Q: What does GGA-PBEsol give for the V-Cu compound V3Cu4 in No. 191?
A: The lowest optical-branch frequency at the BZ center (negative for an imaginary mode) is 103.4 1/cm, the phonon-limited basal-plane resistivity at 300 K is 34.75 micro-ohm cm, the c-axis electron-phonon resistivity at 300 K is 53.55 micro-ohm cm, the λep is 0.805 and the electron mean free path (EMFP) at 300 K is 3.247 nm.

Task: estimate the HSE result for ZnMgSeS in No. 156.
Answer: computed smallest direct gap 3.13 eV

Task: estimate the r²SCAN+rVV10 result for MnAl2Te4 in I-42m.
Answer: electron density-of-states effective mass 0.66 mₑ, Nc at 300 K 1.3e+19 cm^-3, E(next same-spin CB) − E(lowest CB) 0.43 eV, hole effective mass 1.0 mₑ, hole DOS effective mass 2.4 mₑ and effective valence band density of states (300 K) 9.1e+19 cm^-3

Task: estimate the r²SCAN result for the (1-10) facet of Mn-Fe-Al compound Mn4Fe3Al2 in No. 2.
Answer: surface energy γ 1.97 J/m2

Task: estimate the r²SCAN result for the Ba-Mg-Ga compound Ba3Mg7Ga4 in No. 12.
Answer: (ρλ)_max (worst transport axis) 37.4 ×10⁻¹⁶ Ω m²

Task: estimate the HSE result for N on Se's site next to a vacancy of Se in zinc-blende ZnSe in F-43m (remark: shallow levels aren't counted).
Answer: upper limit of the stable charge-state range 1 e and lowest stable net charge -1 e

Q: What does r²SCAN give for Cr6GaAs (chromium gallium arsenide) in No. 148?
A: The formation energy from the elements is 0.03 eV per atom.

Q: What does r²SCAN give for the Ti-Rh-Pd compound Ti5RhPd4 in No. 123?
A: The (ρλ)_max (worst transport axis) is 13.3 ×10⁻¹⁶ Ω m².

Q: What does r²SCAN give for the Ru-Ir compound Ru5Ir in No. 189?
A: The (ρλ)_max (worst transport axis) is 6.30 ×10⁻¹⁶ Ω m².

Task: estimate the optB88-vdW result for ZnIn2Se4 (zinc indium selenide) in No. 160.
Answer: mean atomic volume 27.6 Å^3/atom
Measurements on ZnIn2Se4 (I-4) find a volume of 26.60 Å³/atom (diffraction).

Q: What does HISS give for YNi2Ga2C (yttrium nickel gallium carbide) in No. 123?
A: The lowest optical-branch frequency at the BZ center (negative for an imaginary mode) is 108.0 1/cm.

Q: What does r²SCAN give for Zr2Pt5Si3 in Cmc21?
A: The orbital-resolved DOS at EF for Zr 4d (eV⁻¹ per Zr atom) is 0.61, the orbital-resolved DOS at EF for Pt 5d (eV⁻¹ per Pt atom) is 0.23 and the orbital-resolved DOS at EF for Si 3p (eV⁻¹ per Si atom) is 0.24.

Q: What does r²SCAN give for Rh6MnSiAs3 in No. 187?
A: The fractional change in magnetic moment per fractional change in volume is 0.28 and the K is 201 GPa.

Task: estimate the SOGGA result for the (110) facet of AlSb (aluminum antimonide) in No. 136 (13.3 Å film) (remark: doubtful: it includes the strain energy of another functional's geometry).
Answer: surface energy γ 0.67 J/m2

Task: estimate the HSE result for Cs3CdGaS4 (cesium cadmium gallium sulfide) in No. 19.
Answer: computed band-gap energy 3.53 eV

Q: What does r²SCAN give for CaAgSe2O6 in No. 15?
A: The ΘCW is -54 K.